DFT results

compound & symmetry & system & method & result & expt. \\
\hline
MgHgCd$_2$S$_4$ & #121 & Eu atom occupying a Hg lattice site, in the growth regime where the defect forms most readily & r2SCAN+rVV10 with HSE06 band edges & formation energy in the +1 charge state with the Fermi level at the valence band maximum 0.20 eV; formation energy in the 0 charge state with the Fermi level at the valence band maximum 1.05 eV & - \\
C$_{12}$H$_{12}$Br$_2$CdN$_2$O$_2$ & #2 & F atom occupying an O lattice site & DD-RSH-CAM & (+1/0) donor level above the valence band 2.72 eV; (+1/0) donor level below the conduction band 2.00 eV; (0/-1) acceptor level above the valence band 2.87 eV; (0/-1) acceptor level below the conduction band 1.85 eV & - \\
GaAl$_2$As$_3$ & #156 & - & r2SCAN & volume 22.9 Å³ per atom & - \\
ScIn$_2$Al$_2$N$_5$ & #160 & - & HSE06 & volume 13.2 Å³ per atom & - \\
BaLaAl$_2$Ge$_2$ & #164 & - & r2SCAN & dip position in the reflection spectrum 490 nm; R at the reflectance dip 39 % & - \\
Ba2IrO4 & I4/mmm & +1% biaxial strain in the (110) plane, other dimensions held & HSE06 & computed band gap 0.00 eV & Ba2IrO4 (I4/mmm): band gap 0.11 eV (film, 295 K, optical absorption edge) \\
R-3m MgCN2(01-12) on Fm-3m PbSe(100) & - & - & r2SCAN+rVV10 & separation work 0.35 J/m²; shortest distance across the interface 2.91 angstrom; interface dipole -0.11 eV & - \\
SrCoN3 & C2/m & - & r2SCAN & unsigned quadrupole coupling constant (QCC) of Co 91.0 MHz; max. NQR freq. (Co) 18.8 MHz & - \\
Ba$_2$Y$_3$Si$_2$O$_8$F$_5$ & #32 & - & r2SCAN & m$_e$* 0.59 mₑ & - \\
ScMg$_2$ & #191 & - & r2SCAN & elastic shear modulus 28.5 GPa; elastic modulus (E) 71.1 GPa; Poisson's ratio 0.25; theoretical density 2.21 g/cc; B 46.7 GPa; elastic anisotropy (universal index) 0.72 & - \\
SrCaPd$_2$As$_2$ & #164 & - & r2SCAN & 11 component of the elastic stiffness tensor in Voigt notation 149 GPa; 12 component of the elastic stiffness tensor in Voigt notation 90.9 GPa; 13 component of the elastic stiffness tensor in Voigt notation 37.9 GPa; 33 component of the elastic stiffness tensor in Voigt notation 83.8 GPa; 44 component of the elastic stiffness tensor in Voigt notation 27.9 GPa; 14 component of the elastic stiffness tensor in Voigt notation 3.0 GPa & - \\
BiMgVO$_5$ & #14 & hole carriers & r2SCAN + SOC & thermoelectric power at 900 K and a carrier density of 1e+18 cm⁻³ 820 uV/K; thermoelectric power at 900 K and a carrier density of 1e+19 cm⁻³ 622 uV/K; thermoelectric power at 900 K and a carrier density of 1e+20 cm⁻³ 423 uV/K; thermoelectric power at 900 K and a carrier density of 1e+21 cm⁻³ 221 uV/K & - \\
Sc2PtSi3 & P21/m & - & r2SCAN & theoretical density 6.31 g/cc; energy relative to competing phases 72 meV/atom; energy of cohesion 5.49 eV per atom; density of states at the Fermi level 0.35 per eV per atom & - \\
LaAg$_2$O$_4$ & #15 & - & HSE06 & electronic part of the relative permittivity (ε$_{el}$) 6.88; index of refraction 2.62; birefringence 0.428; R (below E$_g$) 0.201; electronic polarizability 15.3 Å³ per formula unit & - \\
TiPtS$_2$Se$_2$ & #164 & - & vdW-DF-cx & volume 19.8 Å³ per atom & - \\
Ti$_3$Cu$_2$Al$_3$ & #156 & - & LDA & electronic DOS in a window of about ±0.2 eV centered on the Fermi energy 0.928 states/eV per atom; maximum atom-resolved spin moment 0.000 Bohr magnetons & - \\